According to PET-MAD-S 1.6 (machine-learned potential), monoclinic TiBi<sub>4</sub> (space group C2/c) has an average volume per atom of 29.0 A^3/atom.
At the r2SCAN+rVV10 level, KIrP (space group Cmce) shows an average volume per atom of 24.7 A^3/atom.
According to DFT (r2SCAN), monoclinic KAuO<sub>2</sub> (space group C2/m) has an average volume per atom of 16.7 A^3/atom. When KAuO2 (Pmmm) is measured, the volume is 15.75 Å³/atom (diffraction).
At the DFT (r2SCAN) level, monoclinic Y<sub>6</sub>As<sub>5</sub>P (space group C2/m) shows an average volume per atom of 24.4 A^3/atom.
According to r2SCAN+rVV10, monoclinic Cd<sub>14</sub>SnSe<sub>16</sub> (space group Cm) has an average volume per atom of 28.4 A^3/atom.
According to DFT (r2SCAN), Ba2IrO4 (space group I4/mmm) has an average volume per atom of 15.4 A^3/atom.
According to SevenNet-0 (machine-learned potential), rhombohedral ordered In<sub>0.25</sub>Ga<sub>0.75</sub>N (space group R3m) has an average volume per atom of 12.8 A^3/atom.
According to SevenNet-l3i5 (machine-learned potential), trigonal Sr<sub>3</sub>OSe<sub>2</sub> (space group P-3m1) has an average volume per atom of 26.2 A^3/atom.
According to DFT (r2SCAN), monoclinic Sc<sub>6</sub>As<sub>2</sub>PSe<sub>3</sub> (space group C2/m) has an average volume per atom of 20.2 A^3/atom.
According to DFT (r2SCAN), cubic PdGe (space group P2<sub>1</sub>3) has an average volume per atom of 15.7 A^3/atom. Measurements on PdGe (Pnma) find a volume of 15.75 Å³/atom (diffraction).
According to HSE12s, rhombohedral CaCrBr<sub>6</sub> (space group R-3) has an average volume per atom of 29.1 A^3/atom.
According to DFT (r2SCAN), Pm6ZnSi2S14 (space group P3) has an average volume per atom of 22.0 A^3/atom.
At the DFT (r2SCAN) level, orthorhombic Mg<sub>4</sub>RhPd<sub>2</sub> (space group Cmmm) shows an average volume per atom of 17.4 A^3/atom.
According to DFT (r2SCAN), orthorhombic TeO<sub>2</sub> (space group Fdd2) (P = 10 GPa) has an average volume per atom of 13.4 A^3/atom. Experiment gives TeO2 (P41212) at ambient pressure a volume of 14.70 Å³/atom (diffraction).
According to rev-vdW-DF2, orthorhombic AgNCO (space group Cmcm) (remark: doubtful: it relaxed to a cell whose proportions differ from the given one's by over 8%) has an average volume per atom of 15.4 A^3/atom.
At the SevenNet-l3i5 (machine-learned potential) level, thortveitite-type Sc<sub>2</sub>Ge<sub>2</sub>O<sub>7</sub> shows an average volume per atom of 12.9 A^3/atom.
According to r2SCAN+U+rVV10, orthorhombic CaCoCl<sub>4</sub> (space group Cmcm) has an average volume per atom of 25.8 A^3/atom.
At the DFT (r2SCAN) level, tetragonal La<sub>2</sub>Rh<sub>4</sub>AuGe<sub>3</sub> (space group P-4m2) shows an average volume per atom of 19.0 A^3/atom.
At the HSEsol level, triclinic Li<sub>7</sub>NbO<sub>6</sub> (space group P1) shows an average volume per atom of 8.7 A^3/atom.
According to HSE06+D3, zinc-blende CdSe (space group F-43m) has an average volume per atom of 27.7 A^3/atom. When CdSe (P63mc) is measured, the volume is 28.05 Å³/atom (diffraction).
At the r2SCAN+U level, hexagonal Ag<sub>2</sub>TiO<sub>3</sub> (space group P6<sub>3</sub>/mcm) shows an average volume per atom of 13.4 A^3/atom. In experiments on Ag2TiO3 (C2/c), the volume is 13.18 Å³/atom (diffraction).
According to r2SCAN+rVV10, monoclinic Ta<sub>5</sub>VC<sub>6</sub> (space group C2/m) has an average volume per atom of 10.8 A^3/atom.
At the DFT (r2SCAN) level, Ti3BO (space group Cmcm) shows an average volume per atom of 11.5 A^3/atom.
According to DFT (r2SCAN), cubic ZrCoIrIn (space group F-43m) has an average volume per atom of 16.6 A^3/atom.